cubic CaPuF6 (space group Fm-3m) was studied in r2SCAN meta-GGA, where its theoretical bandgap energy equals 1.18 eV.
monoclinic CaCr2S4 (space group P2/m) (120° spiral spin structure) was studied in HSE06 hybrid DFT, where its theoretical bandgap energy equals 2.09 eV.
Within HSE06 hybrid DFT, monoclinic GeNb2Se4 (space group P21/c) is found to have a theoretical bandgap energy of 0.22 eV.
orthorhombic Rb5AsSe4Cl2 (space group Amm2) was studied in HSE06 hybrid DFT, where its theoretical bandgap energy equals 2.35 eV.
Cs3CuCd2Br9 (space group P-3m1) was studied in r2SCAN+rVV10, where its theoretical bandgap energy equals 0.00 eV.
tetragonal Ca2AlO4 (space group I4/mmm) was studied in r2SCAN meta-GGA, where its theoretical bandgap energy equals 0.00 eV.
Within HSE06 hybrid DFT, orthorhombic NiPS (space group Pca21) is found to have a theoretical bandgap energy of 0.00 eV.
Within DFT-LDA, rhombohedral BiAs3(0001) surface (space group R-3m) (3.7 Å thick) is found to have a theoretical bandgap energy of 0.67 eV.
rhombohedral Zn6As5 (space group R-3c) was studied in HSE06 hybrid DFT, where its theoretical bandgap energy equals 0.00 eV.
rhombohedral SrMgSbI (space group R-3m) was studied in HSE06 hybrid DFT, where its theoretical bandgap energy equals 2.03 eV.
rhombohedral Al2GaB6 (space group R-3m) was studied in r2SCAN meta-GGA, where its theoretical bandgap energy equals 0.00 eV.
CsC4O3N2H4I (space group P-1) was studied in HSE06 hybrid DFT, where its theoretical bandgap energy equals 3.84 eV.
orthorhombic yttrium borate (space group Pnma) was studied in an optimally tuned hybrid with spin-orbit coupling, where its theoretical bandgap energy equals 8.18 eV.
Within HSE06 hybrid DFT, hexagonal GdHTe (space group P-6m2) is found to have a theoretical bandgap energy of 2.36 eV.
tetragonal TlBi7O8Cl8 (space group P4mm) was studied in HSE06+D3, where its theoretical bandgap energy equals 2.77 eV.
Within HISS, cubic AgTeF6 (space group Fm-3m) (+2.4% (111) biaxial strain) is found to have a theoretical bandgap energy of 0.00 eV.
Within r2SCAN+U, tetragonal K3Ni2Cl7 (space group I4/mmm) is found to have a theoretical bandgap energy of 2.83 eV.
In the lab, Cs2NaBiCl6 (Fm-3m) shows an optical gap of 3.42 eV (UV-vis absorption). Within HSE06 hybrid DFT, cubic cesium sodium bismuth chloride (space group Fm-3m) is found to have a theoretical bandgap energy of 4.69 eV.
rhombohedral NaSr3UO6 (space group R-3c) was studied in r2SCAN+U, where its theoretical bandgap energy equals 2.84 eV.
Within MGGAC, CaCu2Si (space group P63/mmc) is found to have a theoretical bandgap energy of 0.00 eV.
tetragonal Mn2Fe3Pt2Ni3 (space group P4/mmm) was studied in HSE06 hybrid DFT (remark: not the ground state), where its theoretical bandgap energy equals 0.00 eV.
Within HISS, cubic ZrRu2Sn (space group Fm-3m) (remark: doubtful) is found to have a theoretical bandgap energy of 0.83 eV.
Tl3Ca2TaS6 (space group C2/m) was studied in HSE06 hybrid DFT, where its theoretical bandgap energy equals 1.18 eV.
Within WC, In4SnTe5 (space group I4/mmm) is found to have a theoretical bandgap energy of 0.00 eV.